Formula, Symmetry, Case, Functional, Remark, Result, lab value
ScTi3Be2Si4, "Cm, monoclinic", -, GGA-PBEsol, -, ΔEf -0.68 eV/atom, -
β-FeB, Pnma, "(001) surface, 4.0 Å film", GGA-PBEsol, -, work function φ 4.69 eV, FeB (Pnma): work function 3.6 eV
Rb2Pt3S4, "Fmmm, orthorhombic", -, the RPA on the volume (on PBEsol's orbitals), -, V0 (RPA) 24.36 Å3/atom, volume 25.59 Å³/atom (diffraction)
Ba3GaS4Cl, Pnma, -, r²SCAN+rVV10, -, density ρ 4.34 g/cm³; energy relative to competing phases -32 meV atom⁻¹; cohesion energy 4.79 eV/atom, -
ZnCrF4, "P21/c, monoclinic", -, r²SCAN+U, -, calculated band-gap energy 1.56 eV, -
CdTc2O7S, "P3m1, trigonal", -, r²SCAN, -, volume 19.5 Å3/atom, -
cubic perovskite CaNiH3, -, -, GGA-PBEsol, -, cell length a 3.480 angstrom; density ρ 4.010 g/cm³; average nearest-neighbour interatomic distance 1.884 angstrom; average bond length from Ca to its 12 closest atoms 2.461 angstrom, a = 3.551 Å (diffraction)
TiCu2Al, "P4mm, tetragonal", -, r²SCAN, without LO-TO splitting, highest phonon wavenumber at q = 0 (without LO–TO splitting) 315 1/cm, -